r2SCAN run on Zr2MgSc2 (No. 164) finished: C_abs/V of a small sphere in water (400–700 nm) = 16 μm²/μm³, C_abs/V of a small sphere in water (700–1350 nm) = 4.9 μm²/μm³
r2SCAN run on TiHf3Sc4N8 (No. 166) finished: CIELAB lightness L* = 73, color coordinate a* = 27, CIE b* = 58, chroma in the CIE L*a*b* colour space = 64
HSE06+SOC run on AgBi2InS5 (Cmc21) finished: intrinsic S at T = 900 K (DOS scattering model) = -498 μV K⁻¹
r2SCAN+rVV10 run on amorphous tin-germanium-arsenic-tellurium (8 at.% Sn, 41 at.% Ge, 20 at.% As and 31 at.% Te) (remark: a learned potential made the glass; this method failed its lab check; its conductivities tend to be low) finished: vibrational thermal conductivity at 600 K in the Allen–Feldman model = 0.184 W/m·K
LDA run on LiLuSTe (P3m1), (11-20) surface, 8.2 Å film finished: CBM depth below vacuum = 3.35 eV
r2SCAN+rVV10 run on LaTe2 (No. 129) finished: C_abs/V of a small sphere in water (400–700 nm) = 11 μm²/μm³, C_abs/V of a small sphere in water (700–1350 nm) = 14 μm²/μm³
PBEsol run on Fe5Mn3 (No. 155) finished: mean density of states in a window of roughly ±0.2 eV centred on E_F = 1.551 states/eV per atom, DOS spin polarization near E_F = 0.23 %, largest on-site spin moment = 1.512 μB
r2SCAN run on Mg2RuSi2 (C2/m) finished: average interband contribution to Im(ε) in the 800–2500 nm range = 31
r2SCAN run on Al4Sr3O9 (No. 2), T/K = 300 finished: lattice thermal conductivity κ_L = 3.3 W/m·K, phonon thermal conductivity of the isotopically pure crystal = 3.3 W/m·K, lattice thermal conductivity at a grain size of 100 nm = 2.2 W/m·K, thermal diffusivity due to phonons = 1.6 mm²/s, C_V per unit volume = 2.08 MJ/(m³ K), specific-heat-weighted anharmonic phonon linewidth in percent of frequency = 1.9
r2SCAN+U run on PuCoF6 (No. 148) finished: basal-plane hole effective mass = 18 m_e, hole effective mass along the c axis = 10 m_e
r2SCAN+rVV10 run on CeAgCsCl6 (No. 163) finished: E(VB) − E(VB−1) = 0.00 eV
MS-B86bl run on GaCoMn2 (No. 123) finished: magnetic moment = 2.03 μB/atom [measured: GaCoMn2 (F-43m): saturation moment per atom = 0.505 μB (polycrystal, SQUID magnetometry at 5 K in 5 T)]
r2SCAN run on CaYAuSi3 (Fmmm) finished: ΔH_f = -0.74 eV per atom
r2SCAN+rVV10 run on GeV3OS4 (No. 2) finished: maximum local magnetic moment = 1.82 μB, E(lowest non-FM order) − E(FM) = -66 meV per magnetic atom
PET-OMat-S (machine-learned potential) run on CuAuLa2 (No. 123) finished: lowest optical phonon frequency at Γ (imaginary shown as negative) = 50.11 1/cm
r2SCAN run on AlAg6 (No. 139) finished: intraband plasma frequency = 7.22 eV, Fermi-surface rms average of v_F = 11.3 ×10⁵ m/s, product of electrical resistivity ρ and carrier mean free path λ = 11.3 ×10⁻¹⁶ Ω m², lowest free-carrier plasma energy = 7.14 eV, plasma frequency along the direction where it is highest = 7.26 eV, ρ_0λ along the best axis = 10.7 ×10⁻¹⁶ Ω m²